trigonal TaTiMo (P3m1, no. 156) by r²SCAN => lowest zone-centre optic mode frequency (negative when imaginary) 162.2 cm^-1
diamond cubic Sn, +1% biaxial strain in the (001) plane, other dimensions held by PET-OMAD-S (machine-learned potential) => lowest zone-centre optic mode frequency (negative when imaginary) 177.4 cm^-1
tetragonal In2BP3 (I-4m2, no. 119) by PET-OMat-S (machine-learned potential) => lowest zone-centre optic mode frequency (negative when imaginary) 57.15 cm^-1, lattice thermal conductivity (κxx + κyy + κzz)/3 at 300 K 9.901 W m⁻¹ K⁻¹, κ_lat ⊥ c at 300 K 10.81 W m⁻¹ K⁻¹, mean phonon thermal conductivity κph at 300 K, excluding phonon-isotope scattering 9.948 W m⁻¹ K⁻¹
AgInOS (R3m) by MACE-MPA-0 (machine-learned potential) => lowest zone-centre optic mode frequency (negative when imaginary) 46.56 cm^-1
antifluorite Rb2S (Fm-3m), +2.4% biaxial strain in the (110) plane by GGA-PBEsol => lowest zone-centre optic mode frequency (negative when imaginary) 77.83 cm^-1
hcp Cd by DFT-LDA => lowest zone-centre optic mode frequency (negative when imaginary) 44.06 cm^-1
MgGeN2 (R-3m) by PET-OMat-S (machine-learned potential) => lowest zone-centre optic mode frequency (negative when imaginary) 204.1 cm^-1, lattice thermal conductivity (κxx + κyy + κzz)/3 at 300 K 16.54 W m⁻¹ K⁻¹, κ_lat ⊥ c at 300 K 17.94 W m⁻¹ K⁻¹, c-axis κ_lat at 300 K 13.73 W m⁻¹ K⁻¹, mean phonon thermal conductivity κph at 300 K, excluding phonon-isotope scattering 17.32 W m⁻¹ K⁻¹
rock salt HfN (Fm-3m, no. 225), +1% uniaxial strain along [001] by GGA-PBEsol => lowest zone-centre optic mode frequency (negative when imaginary) 474.5 cm^-1, phonon contribution to the basal-plane electrical resistivity at 300 K 11.13 μΩ-cm, c-axis resistivity due to electron-phonon scattering at 300 K 12.54 μΩ-cm, electron-phonon coupling constant λ 0.738, electronic MFP λe (T = 300 K) 5.836 nm [observed: unstrained HfN (rock-salt, Fm-3m): resistivity 33 μΩ cm (bulk, approximate)]
Ti (P6/mmm) by GFN1-xTB (tight binding) => lowest zone-centre optic mode frequency (negative when imaginary) -48.76 cm^-1
Co2PtNi2 (R-3m) by PET-OMat-S (machine-learned potential) => lowest zone-centre optic mode frequency (negative when imaginary) 69.20 cm^-1
rhombohedral Ge5SiN8 (R-3m, no. 166) by MACE-MPA-0+D3(BJ) (machine-learned potential) => lowest zone-centre optic mode frequency (negative when imaginary) 162.6 cm^-1
alpha-quartz SiO2 (P3121), +1.5% biaxial strain in the (0001) plane by GGA-PBEsol => lowest zone-centre optic mode frequency (negative when imaginary) 109.9 cm^-1, κ_lat ⊥ c at 300 K 3.214 W m⁻¹ K⁻¹ [observed: unstrained SiO2 (quartz, P3121): thermal conductivity 6.69 W/(m K) (single crystal, in the basal plane, approximate value)]
hcp Mg, +0.5% biaxial strain in the (0001) plane by SevenNet-l3i5 (machine-learned potential) => lowest zone-centre optic mode frequency (negative when imaginary) 111.3 cm^-1
Cd2Hg3Se2Te3 (Cm) by Stillinger-Weber (force field) => lowest zone-centre optic mode frequency (negative when imaginary) 43.49 cm^-1
hexagonal SrSi2 (P6/mmm, no. 191) by GGA-PBE => lowest zone-centre optic mode frequency (negative when imaginary) -63.21 cm^-1
gamma-Mg2SiO4 by GGA-PBEsol => lowest zone-centre optic mode frequency (negative when imaginary) 201.9 cm^-1, lattice thermal conductivity (κxx + κyy + κzz)/3 at 300 K 31.32 W m⁻¹ K⁻¹, mean phonon thermal conductivity κph at 300 K, excluding phonon-isotope scattering 32.24 W m⁻¹ K⁻¹ [observed: Mg2SiO4 (forsterite, Pnma): thermal conductivity 3.3 W/(m K) (ceramic)]
C15 ZrV2 (Fd-3m), on the lattice of ZrMo2 by GGA-PBEsol => lowest zone-centre optic mode frequency (negative when imaginary) -65.19 cm^-1
tetragonal Mo3NbN4 (P4/mmm, no. 123) by PET-OMat-S (machine-learned potential) => lowest zone-centre optic mode frequency (negative when imaginary) -370.6 cm^-1
Nb3MoN4 (P-6m2) by PET-OMat-S (machine-learned potential) => lowest zone-centre optic mode frequency (negative when imaginary) 124.6 cm^-1
cubic Na3SbSe4 (I-43m, no. 217), +0.5% biaxial strain in the (001) plane by GGA-PBEsol => lowest zone-centre optic mode frequency (negative when imaginary) 58.39 cm^-1
trigonal ZrS2 (P-3m1, no. 164), on the lattice of TiS2 by PBE+D3(BJ) => lowest zone-centre optic mode frequency (negative when imaginary) 173.9 cm^-1
alpha-GeTe (R3m) by PET-OMat-S (machine-learned potential) => lowest zone-centre optic mode frequency (negative when imaginary) 97.33 cm^-1
cubic MgPdBi (F-43m, no. 216) by DFT-LDA => lowest zone-centre optic mode frequency (negative when imaginary) 138.9 cm^-1
trigonal Pd2Cd3 (P-3m1, no. 164) by rev-vdW-DF2 => lowest zone-centre optic mode frequency (negative when imaginary) 83.12 cm^-1
γ-TiAl by EAM (force field) => lowest zone-centre optic mode frequency (negative when imaginary) 161.1 cm^-1
trigonal HfSiC2 (P3m1, no. 156) by DFT-LDA => lowest zone-centre optic mode frequency (negative when imaginary) 163.0 cm^-1
tetragonal HfSnC2 (P-4m2, no. 115) by AM05 => lowest zone-centre optic mode frequency (negative when imaginary) 119.5 cm^-1
CsCl-type CoAl, +2.25% uniaxial strain along [110] by SevenNet-l3i5 (machine-learned potential) => lowest zone-centre optic mode frequency (negative when imaginary) 275.5 cm^-1
α-Mg3Sb2 by GGA-PBEsol => lowest zone-centre optic mode frequency (negative when imaginary) 75.15 cm^-1, lattice thermal conductivity (κxx + κyy + κzz)/3 at 300 K 1.708 W m⁻¹ K⁻¹, κ_lat ⊥ c at 300 K 1.669 W m⁻¹ K⁻¹, c-axis κ_lat at 300 K 1.786 W m⁻¹ K⁻¹, mean phonon thermal conductivity κph at 300 K, excluding phonon-isotope scattering 1.717 W m⁻¹ K⁻¹ [observed: thermal conductivity 1.4 W/(m K) (300 K, lattice part, undoped p-type, approximate), thermal conductivity 1.55 W/(m K) (single crystal, in the basal plane, steady state below 300 K)]
GaAlSb2 (P-4m2), at 2 GPa by GGA-PBEsol => lowest zone-centre optic mode frequency (negative when imaginary) 50.18 cm^-1, lattice thermal conductivity (κxx + κyy + κzz)/3 at 300 K 28.33 W m⁻¹ K⁻¹, κ_lat ⊥ c at 300 K 29.04 W m⁻¹ K⁻¹, c-axis κ_lat at 300 K 26.91 W m⁻¹ K⁻¹, mean phonon thermal conductivity κph at 300 K, excluding phonon-isotope scattering 28.96 W m⁻¹ K⁻¹
fluorite-type LuH2 (Fm-3m, no. 225), +2.25% biaxial strain in the (001) plane, other dimensions held by vdW-DF-cx => lowest zone-centre optic mode frequency (negative when imaginary) 922.1 cm^-1
cubic CsCdCl3 (Pm-3m, no. 221), at 1.5 GPa by GGA-PBEsol => lowest zone-centre optic mode frequency (negative when imaginary) 45.99 cm^-1